r2SCAN+rVV10 gives a cubic ZrB₁₂(110)/D88 Ti₅Si₃(101̄0) stack a work of separation of 5.22 J/m², a minimum interfacial distance of 2.21 Å and a contact potential difference Φ(ZrB₁₂) − Φ(Ti₅Si₃) of 0.448 eV.
HSE gives CaMg₃Bi₃ (R3̄) a calculated SOC-corrected band gap of 0.00 eV.
r2SCAN+SOC predicts that a (0001) slab of Ca₃InN₃ (P6₃/m) (5.0 Å slab) has a valence band maximum below the vacuum level of 4.08 eV.
Experiment gives InI (Cmcm) a volume of 37.35 Å³/atom (diffraction). r2SCAN+rVV10 predicts that InI (Cmcm) has a volume of 36.0 Å³ per atom.
HSE predicts that YCrPoO₆ (P3̄1c) has a calculated smallest valence-to-conduction band separation at the same k-point of 2.04 eV and a calculated SOC-corrected band gap of 1.97 eV.
r²SCAN predicts that MgAg3Zn2 (P4/mmm) has a shortest Ag–Zn bond length of 2.71 Å and a shortest Mg–Ag bond length of 2.86 Å.
r²SCAN gives Pd₃AgAu₄ (C2/m) a CIE L* of 81, an a* (CIELAB colour) of 1, a b* of 4 and a chroma (C*ab) of 4.
r²SCAN gives LiAlGe (F4̄3m) an average electronic contribution to the dielectric constant of 13.49.
LAK gives LuBiC₃N₆ (R3) a threshold energy for strong absorption (10 per micrometer) of 3.418 eV, an optical reflectivity at a wavelength of 589 nm of 14.98 %, a refractive index at a wavelength of 589 nm of 2.263, an optical extinction coefficient at a wavelength of 589 nm of 0.000, a refractive index at a wavelength of 193 nm of 1.518 and an optical extinction coefficient at a wavelength of 193 nm of 1.047.
r²SCAN predicts that Ba₂Pt₄Sn₃Ge (P4̄m2) has a Ba 5d contribution to N(EF) in states per eV per Ba atom of 0.46, a Pt 5d contribution to N(EF) in states per eV per Pt atom of 0.29, a Sn 5s contribution to N(EF) in states per eV per Sn atom of 0.049, a Sn 5p contribution to N(EF) in states per eV per Sn atom of 0.55, a Ge 4s contribution to N(EF) in states per eV per Ge atom of 0.050 and a Ge 4p contribution to N(EF) in states per eV per Ge atom of 0.41.
HSE06 + SOC gives holes in FeAs2 (Pnnm) a Seebeck coefficient at 900 K and a carrier concentration of 1e+18 cm⁻³ of 704 μV/K, a Seebeck coefficient at 900 K and a carrier concentration of 1e+19 cm⁻³ of 513 μV/K and a Seebeck coefficient at 900 K and a carrier concentration of 1e+20 cm⁻³ of 324 μV/K.
r²SCAN predicts that an isolated Cu solute atom in eta-AuSn₄ (Ccce) (remark: it replaces Au) has a solution energy at the solubility limit of 0.28 eV and a volume difference relative to the pure host of -6.9 Å³ per solute atom.
r2SCAN + SOC predicts that conduction-band electrons in Cs₂SnSe₃ (C2/m) has a Seebeck coefficient at 600 K and a carrier concentration of 1e+18 cm⁻³ of -683 μV/K, a Seebeck coefficient at 600 K and a carrier concentration of 1e+19 cm⁻³ of -485 μV/K, a Seebeck coefficient at 600 K and a carrier concentration of 1e+20 cm⁻³ of -290 μV/K and a Seebeck coefficient at 600 K and a carrier concentration of 1e+21 cm⁻³ of -110 μV/K.
r²SCAN gives Ba3Al10TiO20 (C2/m) a maximum phonon wavenumber of 988 cm⁻¹, a maximum longitudinal phonon frequency at the Gamma point of 986 cm⁻¹, a mean vibrational frequency of 436 cm⁻¹, a Debye temperature from the mean lattice vibrational frequency of 837 K, a largest phonon band gap of 12 cm⁻¹ and a zero-point vibrational energy of 81.1 meV per atom.
r2SCAN + SOC gives conduction-band electrons in Cu₂Ga₂Te₃S (C2) (remark: The undoped crystal's own electrons and holes change the coefficient by 10 μV/K or more up to 10¹⁸ per cm³ at 900 K, and the second set's often at heavier doping and lower temperature too. Those values hang on the gap, and on giving electrons and holes the same relaxation time. r2SCAN usually makes a gap too narrow. HSE06 gives these bands a gap of 1.36 eV) a highest power factor normalised by the relaxation time at 300 K with a Seebeck coefficient of magnitude no less than 100 microvolts per K of 4.6 ×10¹⁰ W/(m K² s), a highest power factor normalised by the relaxation time at 600 K with a Seebeck coefficient of magnitude no less than 100 microvolts per K of 18 ×10¹⁰ W/(m K² s) and a highest power factor normalised by the relaxation time at 900 K with a Seebeck coefficient of magnitude no less than 100 microvolts per K of 44 ×10¹⁰ W/(m K² s).
r2SCAN+U gives CdNiSnO₄ (Imma) an EFG tensor eigenvalue Vzz for Sn of -11.3 ×10²¹ V/m² and an asymmetry parameter η of the Sn EFG tensor of 0.74.
r²SCAN predicts that Ti₄NiSi (P4/mcc) has an interband imaginary permittivity ε″ at 3 eV of 16 and an interband imaginary permittivity ε″ at 5 eV of 8.3.
r2SCAN+rVV10 gives Ag₃Hg₂In₃Te₈ (P4̄) an E_form of -0.28 eV/atom.
r²SCAN gives CoPd₃ (Pmm2) an E_form of 0.04 eV/atom.
PET-OMAD-S (machine-learned potential) gives TiTa₂Nb₄ (C2/m) a lowest zone-centre optic mode frequency (negative when imaginary) of 77.47 cm⁻¹.
r2SCAN+U+rVV10 predicts that FeSn₂(BO₃)₂ (C2/m) has an average second-order on-site IFC of Fe atoms of 156 N/m, an average second-order on-site IFC of Sn atoms of 151 N/m, an average second-order on-site IFC of B atoms of 593 N/m and an average second-order on-site IFC of O atoms of 299 N/m.
r2SCAN+rVV10 gives Ca₆In₂NS (Fm3̄m) a calculated smallest valence-to-conduction band separation at the same k-point of 0.32 eV.
GGA-PBEsol predicts that Cu₅Ga (Cmmm) (remark: without LO-TO splitting) has a top zone-centre optical mode of 241 cm⁻¹.
r²SCAN gives Nb₃Co₂Ga₃ (P6̄2m) a lowest zone-centre optic mode frequency (negative when imaginary) of 125.7 cm⁻¹.